{"formula": "TlK₂Cl₃", "sg": "No. 63", "xc": "HSE", "calculated energy band gap [eV]": 3.45}
{"formula": "NaCu(CN)2", "sg": "P3m1", "xc": "HSE", "calculated energy band gap [eV]": 3.17}
{"formula": "GaCo₂Nb₂Sb", "sg": "No. 160", "xc": "HSE", "calculated energy band gap [eV]": 1.29}
{"formula": "Y₄C₂SeI₂", "sg": "No. 164", "xc": "HSE", "calculated energy band gap [eV]": 0.74}
{"formula": "alpha-MgH2", "sg": "P42/mnm", "case": "+6.75% shear strain between [001] and [100]", "xc": "HSE06@PBE", "calculated energy band gap [eV]": 4.64}
{"formula": "AlLiSiSe₄", "sg": "No. 23", "xc": "HSE", "calculated energy band gap [eV]": 3.42}
{"formula": "(001) zirconium surface", "sg": "No. 225", "case": "6.8 Å film", "xc": "GGA-PBE", "calculated energy band gap [eV]": 0.00, "lab value": "bulk Zr (hexagonal, P63/mmc): band gap 0 eV (a metal, no gap)"}
{"formula": "rock-salt ScAs", "sg": "Fm-3m", "xc": "WC", "calculated energy band gap [eV]": 0.00, "lab value": "band gap 0 eV (metallic, no gap)"}
{"formula": "GaHgBa₄", "sg": "No. 123", "xc": "r²SCAN", "calculated energy band gap [eV]": 0.00}
{"formula": "vacancy-ordered double perovskite Cs2SnCl6", "sg": "Fm-3m", "xc": "PBEsol+D3(BJ)", "calculated energy band gap [eV]": 2.44, "lab value": "band gap 3.9 eV (vacancy-ordered double perovskite)"}
{"formula": "Ba₄NTe₂Cl", "sg": "No. 99", "xc": "HSE", "calculated energy band gap [eV]": 1.45}
{"formula": "TiZr₂HfO₈", "sg": "No. 25", "case": "at 10 GPa", "xc": "GGA-PBE", "calculated energy band gap [eV]": 2.67}
{"formula": "Mn₅Cs₉F₂₄", "sg": "No. 123", "xc": "r²SCAN+U", "calculated energy band gap [eV]": 1.48}
{"formula": "ε-zinc dihydroxide", "xc": "HSE", "calculated energy band gap [eV]": 4.91}
{"formula": "cubic zinc telluride", "xc": "GW (G0W0 from PBE)", "calculated energy band gap [eV]": 1.98, "lab value": "band gap 2.26 eV (298 K)"}
{"formula": "Tl5InS3", "sg": "P3", "xc": "HSE", "calculated energy band gap [eV]": 0.09}
{"formula": "21R-carborundum", "case": "-0.75% uniaxial strain along [1-100]", "xc": "GFN1-xTB (tight binding)", "calculated energy band gap [eV]": 2.12, "lab value": "unstrained SiC (21R, R3m): band gap 2.86 eV (4.2 K, indirect, exciton gap (exciton binding energy not added))"}
{"formula": "UBaO₂Br₆", "sg": "No. 1", "xc": "HSE", "calculated energy band gap [eV]": 2.82}
{"formula": "PbTi2O5", "sg": "Pmmn", "xc": "HSE", "calculated energy band gap [eV]": 3.76}
{"formula": "RbYC₂O₆", "sg": "No. 166", "xc": "r²SCAN", "calculated energy band gap [eV]": 4.46}
{"formula": "Tl3ScF6", "sg": "R-3", "xc": "HSE", "calculated energy band gap [eV]": 4.81}
{"formula": "Zr₂LaNaO₆", "sg": "No. 123", "xc": "r²SCAN0", "calculated energy band gap [eV]": 5.84}
{"formula": "Be₂TaSi₂", "sg": "No. 139", "xc": "r²SCAN", "calculated energy band gap [eV]": 0.00}
{"formula": "AgLuTe₂", "sg": "No. 156", "xc": "HSE", "calculated energy band gap [eV]": 1.71}